DFT results

NiLi2Si [F-43m], compare: mixture by RPBE against the same mixture relaxed again => RPBE energy relative to the mixture of competing phases 31 meV atom⁻¹
NbLiO2 [R3m], small hole polaron by r2SCAN meta-GGA (remark: no self-trapped carrier was found) => trapping energy 0.00 eV
AuZr2Sc [Immm] by r2SCAN meta-GGA => G-modulus 40.6 GPa, modulus of elasticity in tension 107 GPa, Poisson's ratio σ 0.31, calculated density 8.38 g/cm3, bulk modulus of elasticity 95.0 GPa, universal elastic anisotropy (A_U) 0.34
Pt2MoSe4Te2 [P-3m1] by LDA (VWN) => DOS within ~0.2 eV of E_F 0.506 states/eV per atom, largest local spin magnetic moment μ_spin 0.000 Bohr magnetons
AlScZnO4 [Imma] by r2SCAN meta-GGA => average phonon frequency of the Zn atoms 180 cm^-1, average phonon frequency of the Sc atoms 309 cm^-1, average phonon frequency of the Al atoms 391 cm^-1, average phonon frequency of the O atoms 474 cm^-1
Be2Zn3SSe4 [R3m], at 4 GPa by SevenNet-0 (machine-learned potential) => mean atomic volume 19.4 Å^3/atom
Ga2MnSe4 [I-42m] by HSE06 hybrid DFT => calculated bandgap 1.92 eV; vs experimental value: Ga2MnSe4 (I-4): optical gap = 2.5 eV (at 298 K, from a Tauc plot of absorption, on a single crystal)
NaKS2O5 [P21/m] by DFT (PBEsol) (remark: doubtful: the cell and its end members may not have kept one structure) => alloy formation enthalpy from the P21/m parent compounds K2S2O5 and Na2S2O5 18.94 meV atom⁻¹
RuCr7Nd8O24 [P-1] by r2SCAN+U => K_0 194 GPa
ordered Ba0.5Ca0.5AgTeF [P4mm], at 2 GPa by DFT (PBEsol) => lowest optical-branch frequency at the BZ center (negative for an imaginary mode) 56.04 cm^-1, average electronic part of the relative permittivity 6.944, zero-frequency electronic refractive index (directional average) 2.635
NdRh3Si2 [Imma], (110) surface, ending in Si over Rh by r2SCAN meta-GGA => work function 4.79 eV
C6H3N2SBr [P-1] by r2SCAN+rVV10 => m_e* (DOS) 7.4 m_e, electron effective density of states (Nc) at 300 K 5e+20 cm⁻³, spacing of the two lowest CBs 0.05 eV, effective mass (holes) 4.5 m_e, valence-band density-of-states effective mass 5.1 m_e, hole effective density of states (Nv) at 300 K 2.9e+20 cm⁻³
(100)-oriented BiBaCs surface [Pnma] by r2SCAN meta-GGA => surface energy 0.29 J/m2
double perovskite WNiSr2O6 [I4/m], -1% uniaxial strain along [001] by mBJ => net magnetization 0.20 μB per atom
ordered CsGaTe0.5S1.5 [Cm] by r2SCAN+rVV10 => energy above the convex hull 37 meV atom⁻¹, cohesive energy 3.57 eV/atom, calculated density 3.97 g/cm3, formation energy per atom including spin-orbit coupling -1.147 eV/atom
IrPt2Si3 [P4/mmm] by r2SCAN meta-GGA => lowest optical-branch frequency at the BZ center (negative for an imaginary mode) 25.32 cm^-1
Ti3CTe3 [P21/m] by r2SCAN+rVV10 => shortest Ti–C distance 2.09 Å, shortest Ti–Te distance 2.66 Å
UNa2F6 [P-3] by r2SCAN+U => C11 110 GPa, C12 37.8 GPa, C13 43.4 GPa, C33 95.3 GPa, C44 34.6 GPa, C14 4.4 GPa
Na5Co2S4Br [Imm2] by DFT-LDA => calculated energy gap between occupied and unoccupied states 0.140 eV
Ca3Sr2Sb4 [P21/c] by r2SCAN+rVV10 => Sb–Sb nearest-neighbor distance 2.89 Å, shortest Ca–Sb distance 3.07 Å, shortest Sr–Sb distance 3.28 Å
Sc2NS [R3m] by BEEF-vdW => mean atomic volume 14.6 Å^3/atom
(100)-oriented Ba4P2O surface [Cmce] by r2SCAN+rVV10 => surface energy 0.61 J/m2
Co4Be3B [P4/mmm] by r2SCAN meta-GGA => interband ε_2 at 3 eV 14, interband ε_2 at 5 eV 4.6
Cs2Te2 [Pbam], electrons by r2SCAN + spin-orbit coupling (remark: The undoped crystal's own electrons and holes change the coefficient by 10 μV/K or more up to 10¹⁸ per cm³ at 900 K, and the second set's often at heavier doping and lower temperature too. Those values hang on the gap, and on giving electrons and holes the same relaxation time. r2SCAN usually makes a gap too narrow. HSE06 gives these bands a gap of 1.74 eV) => Seebeck coefficient (1e+18 cm⁻³ doping, 300 K) -602 μV K⁻¹, Seebeck coefficient (1e+19 cm⁻³ doping, 300 K) -405 μV K⁻¹, Seebeck coefficient (1e+20 cm⁻³ doping, 300 K) -216 μV K⁻¹, Seebeck coefficient (1e+21 cm⁻³ doping, 300 K) -66 μV K⁻¹
Mg0.375Zn0.625Se [P63mc], random-alloy phase by r2SCAN+rVV10 => ⟨d_NN(Mg–Se)⟩ 2.55 Å, ⟨d_NN(Zn–Se)⟩ 2.46 Å
Cu2InAlSe2S2 [P1] by a fit to the RPA's screening (on r2SCAN's bands) => inverse screening radius 1.24 Å⁻¹
TaLaN2O [Fmm2] by DFT-LDA => electron effective mass 0.34 m_e
alarsite (AlAsO4), +0.75% biaxial strain in the (0001) plane by HSE06 hybrid DFT => calculated direct gap E_g,dir 6.344 eV
Pt2Cr [I4/mmm] by DFT-LDA => calculated bandgap 0.00 eV
γ-Y2Si2O7, Cl_O center, site 4e at 0.29 0.55 0.14, in the growth that favours it most by r2SCAN with HSE06 band edges => formation energy in the +1 charge state with the Fermi level at the valence band maximum -2.60 eV, formation energy in the 0 charge state with the Fermi level at the valence band maximum 3.14 eV, formation energy in the -1 charge state with the Fermi level at the valence band maximum 7.80 eV
Bi17GdSb6Se36 [Pm] by r2SCAN+rVV10 => calculated density 6.90 g/cm3, energy relative to competing phases 25 meV atom⁻¹, cohesive energy 3.14 eV/atom
Al2Ni [P21/m] by r2SCAN meta-GGA => lattice constant a 4.444 Å, cell parameter along the b axis 2.762 Å, c 6.491 Å, calculated density 4.700 g/cm3, average distance from each atom to its closest neighbor 2.475 Å, conventional-cell β 92.36 degrees